GaCuIrSr (space group R3m) / DFT-r2SCAN / volume per atom: 21.4 Å^3/atom
Fe₂Sr₂As₂N (space group C2/m) / DFT-r2SCAN / volume per atom: 18.3 Å^3/atom
In₄NiCa (space group Pmma) / DFT-r2SCAN / volume per atom: 22.5 Å^3/atom; vs expt.: In4NiCa (Cmcm): volume = 22.13 Å³/atom (diffraction)
ScCuAgF₆ (space group C2/c) / DFT-r2SCAN / volume per atom: 14.4 Å^3/atom
GaIn₂Ag₈ (space group C2/m) / DFT-r2SCAN / volume per atom: 18.0 Å^3/atom
Ta₅LaN₄ (space group P2/m) / DFT-r2SCAN / volume per atom: 13.7 Å^3/atom
HfTi2S5Se (space group P3m1) / HSE06+D3(BJ) / volume per atom: 19.3 Å^3/atom
Tl3PmSe3 (space group P21/m) / r2SCAN+rVV10 / volume per atom: 32.6 Å^3/atom
SnHgLi₂Te₄ (space group I4̄2m) / DFT-r2SCAN / volume per atom: 33.0 Å^3/atom
CaSbS₂I (space group C2/m) / r2SCAN+rVV10 / volume per atom: 28.3 Å^3/atom
AuRbH (space group Cmmm) / r2SCAN+rVV10 / volume per atom: 23.6 Å^3/atom
NiTiGe (space group P6̄2m), at a pressure of 10 GPa / DFT-PBEsol / volume per atom: 12.8 Å^3/atom
Co₂MoTi₃ (space group P4/mmm) / DFT-PBEsol / volume per atom: 13.5 Å^3/atom
AlGaScN₃ (space group Imm2), under biaxial strain of -3% in the (001) plane / DFT-PBEsol / volume per atom: 9.3 Å^3/atom
Zn₂Cd₃STe₄ (space group Cm), under biaxial strain of -2.4% in the (010) plane / Stillinger-Weber (force field) / volume per atom: 28.8 Å^3/atom
Zn₃Pd₄Sc₂ (space group C2/m) / DFT-r2SCAN / volume per atom: 15.5 Å^3/atom
Ba2SrSn2O7 (space group I4/mmm) / DFT-r2SCAN / volume per atom: 15.1 Å^3/atom
InHg₂LiTe₄ (space group I4̄2m) / r2SCAN+rVV10 / volume per atom: 33.6 Å^3/atom
CrMn₂O₄ (space group C2/c) / r2SCAN+U / volume per atom: 11.0 Å^3/atom
In2AlN3 (space group I4/mmm) / DFT-r2SCAN / volume per atom: 11.4 Å^3/atom
Sn₂BaS₄ (space group Pnma) / r2SCAN+rVV10 / volume per atom: 31.4 Å^3/atom
Zn₃MgTeS₃ (space group P3m1) / r2SCAN+rVV10 / volume per atom: 22.3 Å^3/atom
HfTiSi2 (space group Amm2) / optB88-vdW / volume per atom: 16.2 Å^3/atom
Fe₂CuAgO₄ (space group P6̄m2) / DFT-r2SCAN (remark: doubtful: it relaxed to a cell whose proportions differ from the given one's by over 8%) / volume per atom: 11.9 Å^3/atom